Computed values

formula	space group	case	functional	remark	result	experiment
2D heterostructure TiNBr/In2Se3-oct	-	-	r²SCAN+rVV10	-	binding energy 11.2 meV/Å²; spacing 3.48 Å; interface dipole -0.0420 eV	-
Ti3C2Cl2/1L-WSSe (Se side down)	-	-	r²SCAN+rVV10	-	unrelaxed work of separation 0.289 J/m²; spacing 3.37 Å; work function of the contact 4.54 eV; change of vacuum level on adding the sheet 0.800 eV	-
AgAu2Ba	R-3m, #166	-	r²SCAN	-	states at the Fermi level per eV per atom of its element (Ba 5d) 0.33; states at the Fermi level per eV per atom of its element (Ag 4d) 0.025; states at the Fermi level per eV per atom of its element (Au 5d) 0.040	-
AcCmV2O8	I-4m2, #119	-	r²SCAN	-	nearest neighbours (V–O) 1.71 Å; nearest neighbours (Cm–O) 2.45 Å; nearest neighbours (Ac–O) 2.50 Å	-
BaAg5 (11-21) on a NbAs (001) substrate	-	-	r²SCAN+rVV10	-	shortest distance across 2.70 Å	-
orthorhombic Bi2Se3	-	-	r²SCAN+rVV10	-	hole mass (along c) 0.71 m_e; hole mass (along b) 0.82 m_e; hole mass (along a) 3.1 m_e	Bi2Se3 (R-3m): hole mass = 0.12 m_e, hole mass = 0.24 m_e (in the basal plane, magneto-transport)
GaLa2Pt3Zn4	P-4m2, #115	-	r²SCAN	-	mean Bader basin volume (La) 21.4 Å³; mean Bader basin volume (Pt) 25.2 Å³; mean Bader basin volume (Zn) 14.3 Å³; mean Bader basin volume (Ga) 17.4 Å³	-
a-Al–Si–O (26.4 at.% Al, 11.3 at.% Si and 62.3 at.% O)	-	-	r²SCAN+rVV10	a learned potential made the glass	Cahill-Pohl minimum thermal conductivity at 300 K 1.3 W/(m K); Cahill-Pohl minimum thermal conductivity at high temperature 1.6 W/(m K); longitudinal speed of sound 7.08 km/s; transverse speed of sound 3.99 km/s	-
C12H16BrFN2Pd	P-1, #2	-	r²SCAN+rVV10	-	mean electron effective mass 3.00 m_e	-
HgPbSn2Te4	P2/m, #10	-	r²SCAN	-	density of states within about 0.4 eV of the Fermi level 0.339 states/eV per atom	-
Fe2B (001) on a MgI2 (0001) substrate	-	-	r²SCAN+rVV10	this method failed a lab check: work of separation	work of separation 0.28 J/m²	-
Ca2N2O11Ti6	Cm, #8	-	r²SCAN	-	electron density of states mass 2.7 m_e; effective density of conduction states at 300 K 1.1e+20 per cm³; distance to the next conduction band 0.12 eV; hole mass 6.9 m_e; hole density of states mass 10 m_e; effective density of valence states at 300 K 8.4e+20 per cm³	-
FMo2O3	Cmcm, #63	-	r²SCAN+U	-	mean Bader basin volume (Mo) 11.9 Å³; mean Bader basin volume (O) 12.7 Å³; mean Bader basin volume (F) 11.6 Å³	-
IrLa6O12	R-3, #148	-	r²SCAN	-	density 6.64 g/cm³; energy above competing phases -12 meV/atom; cohesive energy 6.54 eV/atom	-
AsCrO4	Cmcm, #63	-	r²SCAN+U	-	mean electron effective mass 1.00 m_e	-
ordered Pb2Se2.5S0.5	C2/m, #12	on the lattice of Sn4Se5S	GGA-PBEsol	-	mean distance to the nearest neighbour 2.736 Å; mean distance from the Pb site to its 6 nearest neighbours 2.943 Å	-
ordered Mg0.25Cd0.75S	P-43m, #215	-	r²SCANh	-	net magnetic moment 0.0 μB/atom	-
Rb6OsF12	R-3	-	HSE	-	calculated least direct gap 0.12 eV	-
Ga3AsTe2Se	Cm	-	r²SCAN+rVV10	-	elastic constant (C11) 99.1 GPa; elastic constant (C12) 12.6 GPa; elastic constant (C13) 22.8 GPa; elastic constant (C22) 95.5 GPa; elastic constant (C23) 23.7 GPa; elastic constant (C33) 74.3 GPa	-
AgAu2Ni3Pb2	Amm2, #38	-	PET-OMat-S (machine-learned potential)	without LO-TO splitting	highest zone-center phonon frequency 242 cm-1	-
Hf3ZrO8	P-1	Cl on O's site, site 2i at 0.43 0.35 0.83	r²SCAN with HSE06 band edges	further charges may be stable	emission width at 300 K (hole capture at charge 0) 0.60 eV	-
CuGeTm	P63/mmc, #194	-	HSE	-	undoped Seebeck coefficient (a, 300 K) -13 μV/K; undoped Seebeck coefficient (a, 600 K) -25 μV/K; undoped Seebeck coefficient (a, 900 K) -32 μV/K; undoped Seebeck coefficient (c, 300 K) 3 μV/K; undoped Seebeck coefficient (c, 600 K) 2 μV/K; undoped Seebeck coefficient (c, 900 K) -8 μV/K	-
AgAlMg2Te4	I-42m, #121	-	r²SCAN + spin-orbit coupling	-	valence split off energy 0.66 eV; valence spin splitting 11 meV; valence spin splitting coefficient α 0.27 eV Å; conduction spin splitting 0.00 meV	-
InSb-IV	Cmcm, #63	-	PBEsol + spin-orbit coupling	-	plasma energy 5.8 eV; root mean square Fermi speed 1.00 ×10⁶ m/s; states of both spins at Fermi level 0.35 per eV per atom; electron phonon coupling lambda 0.61; transport electron phonon coupling 0.62; phonon energy below which half of the transport coupling lies 7.8 meV	-